Computed values

We ran PBEsol on TiZn3 [Fm-3m, cubic] (remark: without LO-TO splitting) and found that its highest optical phonon frequency at Γ is 249 cm^-1. We ran HSE06 on fluorite-type CoF2 and found that its calculated direct gap E_g^dir is 5.76 eV and its ρ is 5.17 g/cm^3. Measurements on CoF2 (P42/mnm) find a density of 4.46 g/cm³ (298 K). When LuNiCd5 [Cmcm, orthorhombic] is calculated with r2SCAN, quasi-harmonic to first order, the α_V/3 at 300 K (r2SCAN) is 20.2 10⁻⁶/K, the r2SCAN-calculated mean Grüneisen constant at 300 K is 2.12 and the thermal pressure coefficient αK_T at 300 K calculated with r²SCAN is 4.30 MPa/K. We ran r2SCAN+U on K2Ti2O5 [Fdd2] and found that its net magnetic moment μ is 0.0 μ_B/atom. When monoclinic AlNbO4 [C2/m, monoclinic] (-1.5% biaxial strain in the (001) plane) is calculated with SevenNet-l3i5 (machine-learned potential), the minimum optical phonon frequency ω_min at the Γ point (imaginary modes negative) is 117.1 cm^-1. When hexagonal La2O3 (at 8 GPa) is calculated with PET-OMAD-S (machine-learned potential) (remark: doubtful: it relaxed to a cell whose proportions differ from the given one's by over 8%), the C44 is 91.17 GPa, the ν (Hill average) is 0.058, the longitudinal sound speed in the polycrystalline material is 5.197 km/s, the transverse wave speed c_T in a polycrystalline solid is 3.559 km/s and the θ_D^el is 470.2 K. In the lab, La2O3 (P-3m1) at ambient pressure shows a Debye temperature of 433 K. When InGaSbAs [P3m1] is calculated with PBE (remark: doubtful), the Voigt–Reuss–Hill shear modulus is 23.84 GPa, the Young's modulus (Voigt–Reuss–Hill average) is 61.07 GPa, the C11 is 78.85 GPa, the C12 is 37.99 GPa, the C13 is 21.10 GPa and the C33 is 99.90 GPa. When NaGaSi2N4 [I-4, tetragonal] is calculated with r2SCAN+rVV10, the net magnetic moment μ is 0.0 μ_B/atom. We ran r2SCAN on Cs2Zn3N2S [P2_1, monoclinic] and found that its E_f is -0.4 eV atom⁻¹. We ran r2SCAN on CrB-type NiB (no spin) and found that its V/N is 8 Å3/atom. As measured, NiB (Cmcm) has a volume of 8.02 Å³/atom (diffraction). When GaAlO3 [R3m, rhombohedral] (+1% biaxial strain in the (0001) plane) is calculated with rev-vdW-DF2, the energy relative to the unstrained structure is 0.977 meV/atom. We ran PBEsol on ordered Zr0.25Ti0.75N [Pm-3m, cubic] and found that its room-temperature resistivity is 18 uOhm cm. We ran PBEsol on wurtzite MgSe [P63mc] (at 3 GPa) and found that its minimum optical phonon frequency ω_min at the Γ point (imaginary modes negative) is 47.86 cm^-1, its mean phonon thermal conductivity κ_ph at a temperature of 300 K is 10.38 W/(m K), its 300 K lattice thermal conductivity (LTC) transverse to the c axis is 9.426 W/(m K) and its isotopically pure lattice thermal conductivity κ_pure at 300 K, averaged over x, y and z is 10.89 W/(m K). When antifluorite Na2O (at 7.5 GPa) is calculated with PBEsol (remark: without LO-TO splitting), the highest optical phonon frequency at Γ is 358 cm^-1. We ran MACE-MPA-0 (machine-learned potential) on half-Heusler TiNiSn [F-43m, cubic] and found that its V/N is 18 Å3/atom. In experiments on TiNiSn (F-43m), the volume is 17.44 Å³/atom (diffraction). We ran PBE on LaZn3 [Cmcm, orthorhombic] and found that its shear modulus of elasticity is 21 GPa and its Young's modulus of elasticity is 56 GPa. When α-BeCl2 [Ibam, orthorhombic] (pH: 7) is calculated with a Pourbaix diagram (r2SCAN+rVV10, with tabulated energies of ions and oxides), the Gibbs free energy relative to the stable Pourbaix phases at 1.23 V and pH 7 is 1.07 eV atom⁻¹, the fraction of non-O, non-H atoms dissolved or released as gas at pH 7 and 1.23 V is 67 % and the PBR based on oxygen-containing solid products (pH 7, 1.23 V) is 0.2. We ran r2SCAN on CeTi7Fe8 [Pm-3m, cubic] and found that its ρ is 6.79 g/cm^3, its energy relative to the most stable decomposition products is 117 meV/atom, its cohesive energy is 4.72 eV atom⁻¹ and its N(E_F) is 0.85 per eV per atom. We ran HSE06 on BiNbO4 [P2/c, monoclinic] and found that its energy relative to the most stable decomposition products is 26 meV/atom. When LaAcCrS4 [I4mm] (double counting: following, kelvin: 600) is calculated with PBEsol+DMFT at 600 K, paramagnetic, the DMFT gap in the paramagnetic phase is 0.0 eV, the maximum persistent local magnetic moment along one axis in the paramagnetic state (DMFT) is 3.7 Bohr magnetons and the maximum instantaneous local moment along a single axis (DMFT) is 3.85 Bohr magnetons. We ran LAK on Zn3NSb [Pm-3m, cubic] and found that its density of electronic states g(E) within roughly 0.2 eV on either side of the Fermi level is 0.158 states/eV per atom. We ran SevenNet-0 (machine-learned potential) on HfSnS4 [R-3m, rhombohedral] and found that its minimum optical phonon frequency ω_min at the Γ point (imaginary modes negative) is 55.31 cm^-1. When Y2C2S [C2/m, monoclinic] is calculated with r2SCAN, the E_f is -1.2 eV atom⁻¹. When LaRh3C [Pm-3m, cubic] is calculated with phonons alone in PBEsol, at 300 K, the electron mean free path λ (300 K) is 21.3 nm. We ran r2SCAN+rVV10 on Ca2CrReO6 [P21/c] and found that its ρ is 6.20 g/cm^3, its energy relative to the most stable decomposition products is -28 meV/atom, its cohesive energy is 5.98 eV atom⁻¹ and its N(E_F) is 0.17 per eV per atom. When Pd_Li in LiAg3I4 [P-43m, cubic] (1 in 4) is calculated with PBEsol, the unit cell dimension a is 6.403 angstrom, the ⟨d⟩ from the doped site to its 4 NNs is 2.679 angstrom and the change in cell volume per atom is -0.783 %. We ran r2SCAN on ReAl [P4/nmm, tetragonal] and found that its V/N is 14 Å3/atom. We ran PBE on LaNi2As2 [P4/nmm] and found that its V/N is 17 Å3/atom. When ScTiBeSi2 [P4/mbm, tetragonal] is calculated with r2SCAN, the ρ is 3.51 g/cm^3, the cohesive energy is 4.93 eV atom⁻¹ and the N(E_F) is 0.27 per eV per atom. We ran HSE06, on the structure from r2SCAN, of the electrons alone, at long wavelengths on Ba3Ti3O6(BO3)2 [P-62m, hexagonal] and found that its birefringence at the HSE06 level is 0.147 and its index of refraction calculated with HSE06 is 2.053. When chalcopyrite AgAlSe2 is calculated with PBEsol, the C33 is 72.97 GPa, the C44 is 23.06 GPa, the ν (Hill average) is 0.366, the longitudinal sound speed in the polycrystalline material is 4.138 km/s, the transverse wave speed c_T in a polycrystalline solid is 1.903 km/s and the θ_D^el is 221.1 K. When LiHF2 [Pnnm, orthorhombic] is calculated with HSE06, the calculated band gap is 10.9 eV.